Calculated properties

According to PET-OMAD-S (machine-learned potential), orthorhombic PbCl2 (P = 4 GPa) has a lowest Γ-point phonon frequency excluding acoustic modes (imaginary reported as negative) of 27.72 cm^-1, an orientation-averaged linear thermal expansion coefficient α_L(300 K) of 17.58 10⁻⁶/K, a Grüneisen parameter at 300 K of 1.641, a C_p at 300 K of 73.86 J/(mol K) and a third-law entropy at 298.15 K of 124.80 J/(mol K). As measured, PbCl2 (Pnma) at ambient pressure has a linear thermal expansion coefficient of 31 10⁻⁶/K (293 to 393 K), a heat capacity of 77.28 J/(mol K) and a standard entropy of 32.5 cal/(mol K) (single crystal, 298 K, emf cell measurements).
At the DFT-PBEsol level, NiAlP in F-43m, no. 216 shows a lowest Γ-point phonon frequency excluding acoustic modes (imaginary reported as negative) of 260.0 cm^-1, an orientation-averaged linear thermal expansion coefficient α_L(300 K) of 10.98 10⁻⁶/K, a Grüneisen parameter at 300 K of 1.780, a C_p at 300 K of 66.84 J/(mol K) and a third-law entropy at 298.15 K of 70.17 J/(mol K).
According to DFT (r2SCAN), V3Ag in Cmmm, no. 65 has a lowest Γ-point phonon frequency excluding acoustic modes (imaginary reported as negative) of 39.58 cm^-1, an orientation-averaged linear thermal expansion coefficient α_L(300 K) of 9.901 10⁻⁶/K, a Grüneisen parameter at 300 K of 1.782, a C_p at 300 K of 97.16 J/(mol K) and a third-law entropy at 298.15 K of 126.00 J/(mol K).
According to DFT (r2SCAN), BaTiN2 in P4/nmm has a lowest Γ-point phonon frequency excluding acoustic modes (imaginary reported as negative) of 81.21 cm^-1, an orientation-averaged linear thermal expansion coefficient α_L(300 K) of 8.291 10⁻⁶/K, a Grüneisen parameter at 300 K of 1.288, a C_p at 300 K of 79.56 J/(mol K) and a third-law entropy at 298.15 K of 89.72 J/(mol K).
According to DFT-PBEsol, AuAg2 in Immm, no. 71 has a lowest Γ-point phonon frequency excluding acoustic modes (imaginary reported as negative) of 81.53 cm^-1, an orientation-averaged linear thermal expansion coefficient α_L(300 K) of 15.59 10⁻⁶/K, a Grüneisen parameter at 300 K of 2.633, a C_p at 300 K of 76.23 J/(mol K) and a third-law entropy at 298.15 K of 129.57 J/(mol K).
At the PET-OMAD-S (machine-learned potential) level, CuAu-ordered CuAlSe2 in P-4m2 shows a lowest Γ-point phonon frequency excluding acoustic modes (imaginary reported as negative) of 66.92 cm^-1, an orientation-averaged linear thermal expansion coefficient α_L(300 K) of 5.524 10⁻⁶/K, a Grüneisen parameter at 300 K of 0.653, a C_p at 300 K of 92.40 J/(mol K) and a third-law entropy at 298.15 K of 136.64 J/(mol K).
At the PET-OMAD-S (machine-learned potential) level, Ti2C in R-3m, no. 166 shows a lowest Γ-point phonon frequency excluding acoustic modes (imaginary reported as negative) of 261.1 cm^-1, an orientation-averaged linear thermal expansion coefficient α_L(300 K) of 2.402 10⁻⁶/K, a Grüneisen parameter at 300 K of 0.374, a C_p at 300 K of 56.34 J/(mol K) and a third-law entropy at 298.15 K of 50.58 J/(mol K).
According to DFT-PBEsol, MgLaCu2 in P63/mmc has a lowest Γ-point phonon frequency excluding acoustic modes (imaginary reported as negative) of 58.91 cm^-1, an orientation-averaged linear thermal expansion coefficient α_L(300 K) of 16.52 10⁻⁶/K, a Grüneisen parameter at 300 K of 1.597, a C_p at 300 K of 100.44 J/(mol K) and a third-law entropy at 298.15 K of 163.68 J/(mol K).
According to DFT (r2SCAN), Pb2SbI in R-3m, no. 166 has a lowest Γ-point phonon frequency excluding acoustic modes (imaginary reported as negative) of 39.43 cm^-1, an orientation-averaged linear thermal expansion coefficient α_L(300 K) of 21.65 10⁻⁶/K, a Grüneisen parameter at 300 K of 1.909, a C_p at 300 K of 102.44 J/(mol K) and a third-law entropy at 298.15 K of 224.96 J/(mol K).
At the DFT-PBEsol level, AgSnSb in F-43m, no. 216 shows a lowest Γ-point phonon frequency excluding acoustic modes (imaginary reported as negative) of 77.15 cm^-1, an orientation-averaged linear thermal expansion coefficient α_L(300 K) of 17.76 10⁻⁶/K, a Grüneisen parameter at 300 K of 2.266, a C_p at 300 K of 76.23 J/(mol K) and a third-law entropy at 298.15 K of 148.08 J/(mol K).
According to DFT (r2SCAN), ScZrRu2 in Fm-3m, no. 225 has a lowest Γ-point phonon frequency excluding acoustic modes (imaginary reported as negative) of 182.2 cm^-1, an orientation-averaged linear thermal expansion coefficient α_L(300 K) of 7.068 10⁻⁶/K, a Grüneisen parameter at 300 K of 1.614, a C_p at 300 K of 95.24 J/(mol K) and a third-law entropy at 298.15 K of 120.80 J/(mol K).
At the PET-OMAD-S (machine-learned potential) level, CaAs2O6 in P-31m, no. 162 shows a lowest Γ-point phonon frequency excluding acoustic modes (imaginary reported as negative) of 178.4 cm^-1, an orientation-averaged linear thermal expansion coefficient α_L(300 K) of 6.987 10⁻⁶/K, a Grüneisen parameter at 300 K of 0.914, a C_p at 300 K of 160.56 J/(mol K) and a third-law entropy at 298.15 K of 146.34 J/(mol K).
At the DFT (r2SCAN) level, WAl in P4/nmm, no. 129 shows a lowest Γ-point phonon frequency excluding acoustic modes (imaginary reported as negative) of 152.2 cm^-1, an orientation-averaged linear thermal expansion coefficient α_L(300 K) of 6.491 10⁻⁶/K, a Grüneisen parameter at 300 K of 1.576, a C_p at 300 K of 45.98 J/(mol K) and a third-law entropy at 298.15 K of 54.42 J/(mol K).
According to DFT (r2SCAN), Nb3Rh in Fm-3m, no. 225 has a lowest Γ-point phonon frequency excluding acoustic modes (imaginary reported as negative) of 170.7 cm^-1, an orientation-averaged linear thermal expansion coefficient α_L(300 K) of 6.858 10⁻⁶/K, a Grüneisen parameter at 300 K of 1.802, a C_p at 300 K of 96.92 J/(mol K) and a third-law entropy at 298.15 K of 127.92 J/(mol K).
According to DFT-PBEsol, D022 TiAl3 in I4/mmm, no. 139 has a lowest Γ-point phonon frequency excluding acoustic modes (imaginary reported as negative) of 203.1 cm^-1, an orientation-averaged linear thermal expansion coefficient α_L(300 K) of 10.56 10⁻⁶/K, a linear thermal expansion coefficient perpendicular to the c axis at 300 K of 10.68 10⁻⁶/K, a linear thermal expansion coefficient parallel to the c axis at 300 K of 10.34 10⁻⁶/K, a Grüneisen parameter at 300 K of 1.496 and a C_p at 300 K of 89.92 J/(mol K). Measurements on TiAl3 (I4/mmm) find a linear thermal expansion coefficient of 13.5 10⁻⁶/K, a linear thermal expansion coefficient of 10.65 10⁻⁶/K (293 to 1143 K) and a heat capacity of 98.38 J/(mol K) (298 K).
At the PET-OMAD-S (machine-learned potential) level, SrAl2S4 in I422, no. 97 shows a lowest Γ-point phonon frequency excluding acoustic modes (imaginary reported as negative) of 61.72 cm^-1, an orientation-averaged linear thermal expansion coefficient α_L(300 K) of 11.26 10⁻⁶/K, a linear thermal expansion coefficient perpendicular to the c axis at 300 K of 12.45 10⁻⁶/K, a linear thermal expansion coefficient parallel to the c axis at 300 K of 8.880 10⁻⁶/K, a Grüneisen parameter at 300 K of 0.794 and a C_p at 300 K of 153.93 J/(mol K).
At the PET-OMAD-S (machine-learned potential) level, monoclinic NiP2 in C2/c shows a lowest Γ-point phonon frequency excluding acoustic modes (imaginary reported as negative) of 122.3 cm^-1, an orientation-averaged linear thermal expansion coefficient α_L(300 K) of 3.074 10⁻⁶/K, a Grüneisen parameter at 300 K of 0.385, a C_p at 300 K of 62.01 J/(mol K) and a third-law entropy at 298.15 K of 63.66 J/(mol K). In experiments on NiP2 (C2/c), the standard entropy is 73.3 J/(mol K) (298 K). In experiments on NiP2 (cubic pyrite type, Pa-3), the heat capacity is 66.96 J/(mol K) (ceramic, 303.64 K, calorimetry with 4He cooling).
According to PET-OMAD-S (machine-learned potential), In2Al2AsBi3 in P-4m2 has a lowest Γ-point phonon frequency excluding acoustic modes (imaginary reported as negative) of 27.66 cm^-1, an orientation-averaged linear thermal expansion coefficient α_L(300 K) of 5.699 10⁻⁶/K, a Grüneisen parameter at 300 K of 0.596, a C_p at 300 K of 190.64 J/(mol K) and a third-law entropy at 298.15 K of 344.72 J/(mol K).
At the DFT-PBEsol level, Hf4CN3 in Cmmm shows a lowest Γ-point phonon frequency excluding acoustic modes (imaginary reported as negative) of 113.1 cm^-1, an orientation-averaged linear thermal expansion coefficient α_L(300 K) of 5.811 10⁻⁶/K, a Grüneisen parameter at 300 K of 1.753, a C_p at 300 K of 157.28 J/(mol K) and a third-law entropy at 298.15 K of 167.28 J/(mol K).
According to DFT (r2SCAN), MoAs2 in C2/m, no. 12 (initial structure: C2) has a lowest Γ-point phonon frequency excluding acoustic modes (imaginary reported as negative) of 141.7 cm^-1, an orientation-averaged linear thermal expansion coefficient α_L(300 K) of 8.178 10⁻⁶/K, a Grüneisen parameter at 300 K of 1.602, a C_p at 300 K of 70.98 J/(mol K) and a third-law entropy at 298.15 K of 87.90 J/(mol K).
According to PET-OMAD-S (machine-learned potential), TiNb3 in Fm-3m, no. 225 has a lowest Γ-point phonon frequency excluding acoustic modes (imaginary reported as negative) of 122.2 cm^-1, an orientation-averaged linear thermal expansion coefficient α_L(300 K) of 8.838 10⁻⁶/K, a Grüneisen parameter at 300 K of 1.518, a C_p at 300 K of 97.12 J/(mol K) and a third-law entropy at 298.15 K of 150.32 J/(mol K).
At the DFT-PBEsol level, Al2SiTe in I-42d shows a lowest Γ-point phonon frequency excluding acoustic modes (imaginary reported as negative) of 69.15 cm^-1, an orientation-averaged linear thermal expansion coefficient α_L(300 K) of 3.341 10⁻⁶/K, a Grüneisen parameter at 300 K of 0.407, a C_p at 300 K of 88.40 J/(mol K) and a third-law entropy at 298.15 K of 118.88 J/(mol K).
According to PET-OMAD-S (machine-learned potential), alpha-B (P = 2.5 GPa) has a lowest Γ-point phonon frequency excluding acoustic modes (imaginary reported as negative) of 516.0 cm^-1, an orientation-averaged linear thermal expansion coefficient α_L(300 K) of 2.773 10⁻⁶/K, a linear thermal expansion coefficient perpendicular to the c axis at 300 K of 1.384 10⁻⁶/K, a linear thermal expansion coefficient parallel to the c axis at 300 K of 5.549 10⁻⁶/K, a Grüneisen parameter at 300 K of 0.660 and a C_p at 300 K of 10.89 J/(mol K). As measured, B (phase not stated) at ambient pressure has a linear thermal expansion coefficient of 5 10⁻⁶/K (296 K, boron fibre, density 2.4 g/cm3), a linear thermal expansion coefficient of 5 10⁻⁶/K (273 to 373 K) and a heat capacity of 2.65 cal/(mol K) (298.16 K, crystalline boron). As measured, B (β, R-3m) at ambient pressure has a linear thermal expansion coefficient of 5 10⁻⁶/K (273 to 373 K) and a Grüneisen parameter of 1 (high-temperature limit, thermal expansion data).
According to DFT-PBEsol, In3As2N in I-4m2 has a lowest Γ-point phonon frequency excluding acoustic modes (imaginary reported as negative) of 39.33 cm^-1, an orientation-averaged linear thermal expansion coefficient α_L(300 K) of 5.285 10⁻⁶/K, a Grüneisen parameter at 300 K of 0.696, a C_p at 300 K of 138.12 J/(mol K) and a third-law entropy at 298.15 K of 209.76 J/(mol K).